DFT results

the junction between germanium and Al0.625Ga0.375P0.75Sb0.25 (substrate: Ge(110)) was studied in HSE06 + SOC, where its VBO (Ge relative to Al0.625Ga0.375P0.75Sb0.25) equals 0.800 eV, its computed energy gap of Ge equals 0.716 eV and its computed energy gap of Al0.625Ga0.375P0.75Sb0.25 equals 1.579 eV.
Within r2SCAN+rVV10, tetragonal Al1 Ga1 Hg1 Se4 in I-4 is found to have a dNN(Al–Se) of 2.40 Å, a dNN(Ga–Se) of 2.41 Å and a dNN(Hg–Se) of 2.66 Å.
Within r2SCAN+U, delafossite CuFeO2 is found to have a magnetisation μ0M of 0.00 T and an energetic preference for ferromagnetism over the lowest-lying alternative ordering of -10 meV per magnetic atom. In the lab, it shows a saturation moment per atom of 1.25 μB (delafossite, rhombohedral, powder, in a saturating field, 8 K, pulsed-field magnetization).
hexagonal Ga1 Ni2 Ti1 in P63/mmc was studied in DFT-r2SCAN, where its magnitude of e²qQ/h at the Ti site equals 24.5 MHz, its highest Ti NQR frequency equals 5.26 MHz, its principal EFG component Vzz at the Ga site equals 12.2 ×10²¹ V/m², its asymmetry parameter of the electric field gradient at Ga equals 0.00, its magnitude of e²qQ/h at the Ga site equals 50.4 MHz and its highest Ga NQR frequency equals 25.2 MHz.
Within r2SCAN on a learned potential's paths, platinum vacancy hopping in tetragonal Ni1 Pt3 in P4/mmm (path: the easiest) is found to have a diffusion barrier of 1.08 eV.
PdP2 in C2/c was studied in DFT-r2SCAN, where its Frohlich constant for electrons equals 0.043, its binding energy of the electron polaron equals 1.3 meV, its polaron mass for electrons equals 0.19 m0, its Fröhlich α (holes) equals 0.075, its binding energy E_pol of a hole polaron equals 2.4 meV and its average energy of the polar longitudinal-optic modes equals 31 meV.
Within DFT-r2SCAN, tetragonal Au1 Fe2 Pd1 in P4/mmm is found to have an interband contribution to ε2 at 3 eV of 11 and an interband contribution to ε2 at 5 eV of 5.8.
Within DFT-r2SCAN, SrRu2O6 in P63/mcm is found to have an E_above_hull of 0.0 meV/atom, a cohesive energy of 5.16 eV/atom and a ρ_calc of 5.16 g/cm^3.
rhombohedral Ge2 Sr1 in R-3m was studied in DFT-r2SCAN, where its lattice parameter a equals 4.108 Å, its c equals 32.01 Å, its ρ_calc equals 4.959 g/cm^3, its nearest-neighbor distance averaged over all atoms equals 2.773 Å and its shortest interatomic distance d_min equals 2.565 Å.
The point defect Ce_{Mg} in monoclinic Ge1 Mg1 N2 in Cm (2a position with (x, y, z) = (0.25, 0, 0.75)) was studied in r2SCAN with HSE06 band edges (remark: further charges may be stable), where its free-to-bound emission linewidth at room temperature (electron capture in charge state +2) equals 0.49 eV.
Within DD-RSH-CAM, Tl on Pb's site in PbZrO3 in Pbam (site 4h at 0.19 0.12 0.5) is found to have a (+1/−1) level relative to the valence band maximum of 1.44 eV and a (+1/−1) level's depth below the conduction band minimum of 2.94 eV.
Within r2SCAN+rVV10, the (10-14) rhombohedral N2 Sm1 Th1 surface in R-3m is found to have a work function φ of 2.19 eV.
monoclinic Ca2 Cr1 O6 Sc1 in P21/c was studied in r2SCAN+U, where its volume equals 11.3 Å^3/atom.
monoclinic Na5 O10 P3 in C2/c was studied in DFT-HSE06, where its computed minimum direct energy gap equals 6.72 eV and its computed band gap with SOC equals 6.58 eV.
Free carriers (electrons) in Nowotny–Juza LiMgAs was studied in HSE06 + SOC, where its (S²σ/τ)_max at room temperature equals 7.3 ×10¹⁰ W/(m K² s), its (S²σ/τ)_max at T = 600 K equals 20 ×10¹⁰ W/(m K² s) and its (S²σ/τ)_max at T = 900 K equals 36 ×10¹⁰ W/(m K² s).
Within r2SCAN+rVV10, tetragonal Bi1 O1 Sb1 Sr4 in I4mm is found to have a B/G of 1.46, a longitudinal wave speed cL of 3.85 km/s, a transverse wave speed cT of 2.30 km/s, an average sound velocity of 2.55 km/s, a Debye temperature TD of 242 K and a theoretical minimum κL of 0.48 W/m-K.
Within DFT-r2SCAN, tetragonal Pr1 Sc1 Si1 in I4/mmm is found to have an average interband contribution to Im(ε) in the 800–2500 nm range of 18.
trigonal Co1 Np1 O6 Pt1 in P-31c was studied in r2SCAN+U, where its formation energy per atom equals -1.77 eV/atom.
Within r2SCAN with HSE06 band edges, the point defect V_{S} in tetragonal Dy1 P1 S4 in I41/acd (32g (0.09, 0.11, 0.0), in the defect's most favourable growth limit) (remark: further charges may be stable) is found to have an E_form (EF at midgap) of 0.90 eV.
orthorhombic Ni5 Sb3 Y1 in Cmcm was studied in DFT-r2SCAN, where its Sb 5p PDOS per atom integrated over occupied states equals 3.7 and its EF-referenced center of mass of the occupied Sb 5p partial DOS equals -4.18 eV.
Sc2S3 in C2/m was studied in DFT-r2SCAN, where its elastic stiffness constant C46 equals 5.6 GPa.
tetragonal As1 B2 P1 in P-4m2 was studied in DFT-r2SCAN, where its Fröhlich α (holes) equals 0.007, its binding energy E_pol of a hole polaron equals 0.61 meV, its polaron effective mass mp* (holes) equals 0.32 m0 and its average energy of the polar longitudinal-optic modes equals 87 meV.
Within DFT-PBEsol, orthorhombic In2 O4 Sr1 in Pnma (-1% biaxial strain parallel to (010)) is found to have an E_strained − E_unstrained of 2.115 meV/atom and a mean biaxial stress (tension positive) of -2.578 GPa.
Within r2SCAN with HSE06 band edges, the point defect O_{i} in tetragonal Ge1 Hf3 O8 in I-42m is found to have a (+2/+1) level relative to the valence band maximum of 0.54 eV, a (+2/+1) level's depth below the conduction band minimum of 5.84 eV, a (+1/0) level relative to the valence band maximum of 0.93 eV, a (+1/0) level's depth below the conduction band minimum of 5.45 eV, a (0/−2) level relative to the valence band maximum of 2.53 eV and a (0/−2) level's depth below the conduction band minimum of 3.85 eV.
tetragonal B2 Ge1 Ir5 Zn2 in P4/mbm was studied in DFT-r2SCAN, where its ħω_p (intraband, unscreened) equals 3.69 eV, its minimum Drude plasma frequency over polarization directions equals 3.01 eV, its lowest plasmon energy equals 23.56 eV, its total solar absorptance of an opaque surface equals 49 %, its light transmittance τv of a 10 nm layer equals 24 % and its hyperbolic spectral bandwidth Δ(ħω) equals 0.00 eV.
Within SOGGA, rhombohedral Cd1 Se4 Te1 Zn4 in R3m (-1.6% biaxial strain parallel to (11-20)) is found to have an E_strained − E_unstrained of 4.210 meV/atom and a mean biaxial stress (tension positive) of -1.658 GPa.
orthorhombic Cu1 Hf3 Zn3 in Imm2 was studied in DFT-r2SCAN, where its formation energy per atom equals -0.20 eV/atom.
tetragonal La4 O8 Pd3 in I4/mmm (+0.8% biaxial strain parallel to (001)) was studied in MACE-MPA-0 (machine-learned potential) (remark: without LO-TO splitting), where its highest phonon wavenumber at q = 0 (without LO–TO splitting) equals 519 cm^-1.
Within DFT-HSE06, rhombohedral Bi2 S1 Se1 in R3m (remark: without LO-TO splitting) is found to have a highest phonon wavenumber at q = 0 (without LO–TO splitting) of 156 cm^-1.
trigonal Ba1 Mn1 O6 Pt1 in P312 was studied in DFT-r2SCAN, where its barium phonon band centre equals 89 cm^-1, its manganese phonon band centre equals 320 cm^-1, its platinum phonon band centre equals 195 cm^-1 and its oxygen phonon band centre equals 439 cm^-1.
Ca2Rh5SnSi2 in P4/mbm was studied in DFT-r2SCAN, where its principal EFG component Vzz at the Ca site equals -2.33 ×10²¹ V/m², its asymmetry parameter of the electric field gradient at Ca equals 0.77, its magnitude of e²qQ/h at the Ca site equals 2.30 MHz, its highest Ca NQR frequency equals 0.462 MHz, its principal EFG component Vzz at the Sn site equals 11.4 ×10²¹ V/m² and its asymmetry parameter of the electric field gradient at Sn equals 0.00.
orthorhombic Ag1 Cu1 Ge2 Te4 in Fmm2 was studied in r2SCAN+rVV10, where its ρ × λ (worst axis) equals 152 ×10⁻¹⁶ Ω m².